Calculated properties

| Formula | Space group | System | Functional | Remark | Result | expt. |
|---|---|---|---|---|---|---|
| FrBrCl₃ | No. 1 | - | r2SCAN+rVV10 | - | average volume per atom 35.3 Å³ per atom | - |
| triclinic Ca₂P₂O₇·2H₂O | - | - | DFT (r2SCAN) | - | C11 131 GPa; C12 28.6 GPa; C13 29.6 GPa; C22 84.9 GPa; C23 29.6 GPa; C33 75.3 GPa | - |
| C10H10F2S2 | P-1 | - | r2SCAN+rVV10 | - | bulk modulus B0 12 GPa | - |
| Ti3CO2 | Fddd | (001) surface, ending in half a plane of Ti2O2 over Ti2CO | DFT (r2SCAN) | - | Δz of surface Ti (positive away from the slab center) -0.31 Å; Δz of surface O (positive away from the slab center) -0.19 Å | - |
| ZrTiTa₄Mo₆ | No. 12 | under 7.5 GPa pressure | DFT (r2SCAN) | - | density of states within about 0.4 eV of the Fermi energy 0.951 states/eV per atom | - |
| AuZn₂ | No. 63 | - | DFT (r2SCAN) | - | orbital-resolved DOS at EF for Au 5d (eV⁻¹ per Au atom) 0.051; orbital-resolved DOS at EF for Zn 3d (eV⁻¹ per Zn atom) 0.005 | - |
| ordered Cd₀.₈Zn₀.₂F₂ | No. 166 | - | DFT (r2SCAN) | - | heat of formation -2.48 eV per atom | - |
| AsI3 | R-3 | - | r2SCAN+rVV10 | - | specific heat at constant volume at 298 K 0.215 J g⁻¹ K⁻¹ | - |
| Ru(101̄0)/SrBi₂O₄(100) | - | - | r2SCAN+rVV10 | - | shortest distance across the interface 2.21 Å; dipole potential step across the interface 2.10 eV | - |
| CaO | No. 194 | - | DFT (r2SCAN) | - | bulk modulus B0 94 GPa | CaO (rock salt, Fm-3m): bulk modulus = 112.5 GPa (single crystal, 298 K, adiabatic, ultrasonic pulse) |
| ThCr₂Ge₂ | No. 139 | - | DFT (r2SCAN) | - | maximum sphere-projected spin moment 3.17 Bohr magnetons | - |
| KSr₂IO₆ | No. 14 | - | r2SCAN shifted to the HSE06 gap | - | direct optical absorption onset E_onset at 1 μm⁻¹ 5.33 eV; theoretical absorption threshold measured from the band-gap energy 0.65 eV; direct optical absorption onset E_onset at 10 μm⁻¹ 6.10 eV; direct optical absorption coefficient α at λ = 589 nm 0.00 per μm; ideal PCE at 0.5 μm absorber thickness (direct transitions only) 0.0 % | - |
| TaC(100)/CaS(100) | - | - | r2SCAN+rVV10 | this method failed a lab check: work of separation | work of separation 0.64 J m-2 | - |
| SrMg₂PtZn | No. 107 | - | DFT (r2SCAN) | - | density of states within about 0.2 eV of the Fermi energy 0.448 states/eV per atom; polarization-averaged intraband plasma energy 5.124 eV; ħω_p,ab 5.079 eV; c-axis Drude plasma frequency 5.214 eV; product of resistivity and electron mean free path, averaged over directions 14.45 10⁻¹⁶ Ω m²; ρλ perpendicular to the c-axis 14.38 10⁻¹⁶ Ω m² | - |
| Sc₆Ir₂In | No. 71 | - | DFT (r2SCAN) | - | electron occupation of the 5p subshell per indium atom 3.0; occupied In 5p band centre relative to EF -1.97 eV | - |
| GdCrPoO₆ | No. 163 | - | hybrid DFT (HSE06) | - | theoretical direct gap Eg^dir 2.07 eV; theoretical band gap with SOC 1.96 eV | - |
| η-AuSn₄ | No. 68 | - | r2SCAN+D3(BJ) | - | average volume per atom 25.0 Å³ per atom | AuSn4 (Aea2): volume = 24.84 Å³/atom (diffraction) |
| YPd₂Al | No. 194 | - | DFT (r2SCAN) | - | bulk resistivity at room temperature 17.0 μΩ cm | - |
| ordered Ta₀.₅Nb₀.₅N | No. 164 | - | MACE-MPA-0 (machine-learned potential) | - | Hill shear modulus 164.6 GPa; VRH Young's modulus 434.9 GPa; elastic constant C11 647.1 GPa; elastic constant C12 308.6 GPa; elastic constant C13 267.2 GPa; elastic constant C33 670.3 GPa | - |
| AgCoO₂ | No. 194 | - | GW (G0W0@r2SCAN) | - | spectral weight of the quasiparticle peak at the VBM 0.67; renormalisation factor Z at the conduction-band minimum 0.71 | - |
| CuRhO₃ | No. 65 | - | r2SCAN+U | - | spin polarization ratio at the Fermi level 100 % | - |
| MgZrMo₃O₁₂ | No. 33 | - | hybrid DFT (HSE06) | - | theoretical direct gap Eg^dir 5.00 eV; theoretical band gap with SOC 4.97 eV | - |
| Hf5Si3 on SiGe(001) | - | - | DFT (r2SCAN) | - | interfacial energy 0.82 J m-2 | - |
| LaPtAsF | No. 129 | - | PET-MAD-S 1.6 (machine-learned potential) | doubtful: it relaxed to a cell whose proportions differ from the given one's by over 8% | softest optical mode frequency at q = 0 (negative if unstable) -38.34 cm^-1 | - |